Calculated properties

| Crystal | Symmetry | Case | Functional | Volume [Å³ per atom] | experimental value |
|---|---|---|---|---|---|
| Cd1 Mg7 S5 Se3 | P3m1 | - | PBEsol | 24.1 | - |
| Ce2 Eu1 F4 S2 | I4/mmm | - | r2SCAN | 17.7 | - |
| C20H12F4N2 | P21/c | - | r²SCAN+rVV10 | 9.6 | - |
| Cu1 Ga1 Sn1 | F-43m | - | r2SCAN | 18.9 | - |
| CsYVCl6 | P312 | - | r²SCAN+U+rVV10 | 32.8 | - |
| B20 PdGa | - | - | RPBE | 15.7 | volume = 14.68 Å³/atom (295 K, diffraction) |
| Ag1 In5 Y6 | Cmmm | +0.8% uniaxial strain along [001] | r2SCAN | 26.2 | - |
| Cu4 Pd4 Zn1 | I4/mmm | - | r2SCAN | 13.2 | - |
| As2 Pb1 Sb2 Sn1 Zn2 | P1 | - | PBEsol | 28.6 | - |
| Al1 Ca1 Sr1 | C2/m | - | r2SCAN | 38.3 | - |
| Cd1 Li2 Si1 Te4 | I-42m | -2.25% uniaxial strain along [001] | r2SCAN | 30.3 | - |
| Mo4 V5 W1 | P4/mmm | - | r2SCAN | 14.3 | - |
| Ni1 O6 Po1 Sr2 | C2/m | - | r²SCAN+U | 13.2 | - |
| Mn1 Nb2 V1 | Fm-3m | - | HSE06 | 14.7 | - |
| Al6 As4 P1 Sb1 | Pmm2 | - | OFR2 | 23.3 | - |
| Ag15In4Sn | P4/mmm | - | r2SCAN | 18.4 | - |
| Au1 In3 La1 | I4mm | - | r2SCAN | 25.5 | - |
| Nb4 Ta1 W1 | C2/m | - | PBEsol | 17.2 | - |
| Co3 Ni4 Rh2 | C2/m | - | r2SCAN | 11.5 | - |
| Ag2 Ca1 La1 | P4/mmm | - | r2SCAN | 26.4 | - |
| AcAg4Tl | F-43m | - | r2SCAN | 22.4 | - |
| Fe3 Mn1 Si4 | R3 | - | r2SCAN | 11.1 | - |
| SiO2 | Pna21 | - | PET-OMAD-S (machine-learned potential) | 15.2 | SiO2 (P3221): volume = 12.56 Å³/atom (diffraction) |
| Ca1 Ga3 Li1 | I-4m2 | - | PBEsol | 19.0 | - |